DFT results

At the LDA (VWN) level, frankdicksonite (barium difluoride) (at 2.5 GPa) shows a calculated direct gap Eg,dir of 6.821 eV. In experiments on BaF2 (fluorite, Fm-3m) at ambient pressure, the smallest direct gap is 11.0 eV (single crystal, Γ15-Γ1 interband transition, above exciton peak, reflection spectra).
According to PBEsol, MgSnSe2 (R-3m) has a calculated direct gap Eg,dir of 0.370 eV.
According to mBJ, c-boron nitride (+3% biaxial strain in the (110) plane) has a calculated direct gap Eg,dir of 9.457 eV. Experimentally, BN (hexagonal (h-BN), P63/mmc) has a smallest direct gap of 6.45 eV (film, doped, 300 K, photocurrent excitation spectroscopy).
At the r2SCAN level, KGaF4 (I-4m2) shows a calculated direct gap Eg,dir of 6.136 eV.
At the PBE0@PBE level, 14H-carborundum (+0.75% biaxial strain in the (10-10) plane) shows a calculated direct gap Eg,dir of 4.605 eV. Measurements on unstrained SiC (3C, F-43m) find a smallest direct gap of 6.0 eV (298 K).
According to MS2, C5SnN8 (I-4) (at 9 GPa) has a calculated direct gap Eg,dir of 1.644 eV.
At the r2SCAN+D3(BJ) level, α-plumbous oxide (-0.5% biaxial strain in the (001) plane) shows a calculated direct gap Eg,dir of 2.659 eV. In experiments on unstrained PbO (P4/nmm), the smallest direct gap is 2.84 eV (300 K, optical absorption).
At the PBE level, ordered SnGe0.5Si1.5N4 (Pm) (-3.6% uniaxial strain along [001]) shows a calculated direct gap Eg,dir of 1.900 eV.
At the PBEsol level, ordered In0.5Al0.5P0.5As0.5 (Pmm2) (-1.5% biaxial strain in the (001) plane, other dimensions held) shows a calculated direct gap Eg,dir of 1.153 eV.
According to HSE06@PBE, beta-cristobalite silicon(IV) oxide (I-42d) has a calculated direct gap Eg,dir of 7.630 eV. As measured, SiO2 (P42/mnm) has an optical gap of 8.75 eV (single crystal, 290 K, optical absorption threshold).
At the HSE06@PBE level, ordered Zn0.5Cd0.5S0.5Se0.5 (Pm) (+1% uniaxial strain along [010]) shows a calculated direct gap Eg,dir of 1.870 eV. When Zn0.5Cd0.5S0.5Se0.5 (wurtzite, P63mc) is measured, the band gap is 2.43 eV (film, 300 K, optical transmission).
According to HSE06@PBE, ordered W0.75Mo0.25S2 (Pmm2) has a calculated direct gap Eg,dir of 1.965 eV. Experiment gives W0.75Mo0.25S2 (alloy, P63/mmc) an optical gap of 1.9 eV (1 layer, reflectance contrast at room temperature).
At the PBEsol level, zinc-blende BP (F-43m) (+1.6% uniaxial strain along [001]) shows a calculated direct gap Eg,dir of 3.269 eV. As measured, BP (F-43m) has a smallest direct gap of 4.25 eV (film, photo- and electroreflectance).
At the GW (G₀W₀@PBE) level, ordered Sc0.5Al0.5N (P3m1) (on the lattice of ScGaN2) shows a calculated direct gap Eg,dir of 4.512 eV.
According to HSE06@PBE, the (10-10) surface of Al5GaAs6 (P31m) (12.1 Å film) has a calculated direct gap Eg,dir of 2.328 eV.
At the HSE06@PBE level, zinc telluride (F-43m) shows a calculated direct gap Eg,dir of 2.474 eV. Experiment gives it a band gap of 2.28 eV (cubic, 300 K, direct).
According to r2SCAN+D4, AlGa2BN4 (P-42m) (+2.25% biaxial strain in the (001) plane) has a calculated direct gap Eg,dir of 3.276 eV.
According to PW91, 2H-zinc monosulfide (started as wurtzite) has a calculated direct gap Eg,dir of 2.229 eV. In the lab, ZnS (P63mc) shows a band gap of 3.91 eV (2H, 2 K, gap at Gamma).
At the B3PW91 level, Al3Sb2As (I-4m2) shows a calculated direct gap Eg,dir of 1.988 eV.
At the SCAN level, ZrO2 (P42/nmc) (at 2.5 GPa) shows a calculated direct gap Eg,dir of 4.720 eV. In experiments on ZrO2 (tetragonal, P42/nmc), the smallest direct gap is 5.87 eV (film, nanostructure, 5 nm layers in Al2O3 nanolaminate, Al2O3 absorption subtracted, optical transmission and reflection).
According to PBEsol+D3, PbCd2S3 (I-4m2) has a calculated direct gap Eg,dir of 1.332 eV.
According to BLYP+D3(BJ), Au4LaKO8 (I-4) (+1% biaxial strain in the (001) plane) has a calculated direct gap Eg,dir of 1.661 eV.
At the PBE0 level, B2AsSb (P-4m2) (-2.25% biaxial strain in the (001) plane, other dimensions held) shows a calculated direct gap Eg,dir of 2.231 eV.
According to GW (G₀W₀@PBEsol), zinc-blende Si0.5Ge0.5 (F-43m) (-1% biaxial strain in the (001) plane) has a calculated direct gap Eg,dir of 2.647 eV.
At the GW (G₀W₀@PBE) level, hexagonal diamond elemental silicon shows a calculated direct gap Eg,dir of 1.641 eV. Experimentally, Si (Fd-3m) has a smallest direct gap of 3.34 eV (at zone centre).
At the RPBE level, ordered Ga0.5Al0.5N (P3m1) shows a calculated direct gap Eg,dir of 2.613 eV.
According to HSEsol, InAl2P2As (P3m1) has a calculated direct gap Eg,dir of 1.855 eV.
According to HSE06@PBE, YNaSe2 (R-3m) (-1.6% biaxial strain in the (0001) plane) has a calculated direct gap Eg,dir of 3.646 eV.
At the HSE06@PBE level, ordered AlAs0.5Sb0.5 (R3m) shows a calculated direct gap Eg,dir of 0.993 eV.
According to WC, a Sn2SiGe3(11-20) slab (P3m1) (6.4 Å film, hydrogen-capped) has a calculated direct gap Eg,dir of 1.429 eV.
According to HSE06, a 2D form of ordered W0.5Mo0.5S2 has a calculated direct gap Eg,dir of 2.438 eV.
At the r2SCAN0 level, Cs2TeSe2 (Cmc21) (-0.8% uniaxial strain along [010]) shows a calculated direct gap Eg,dir of 2.401 eV.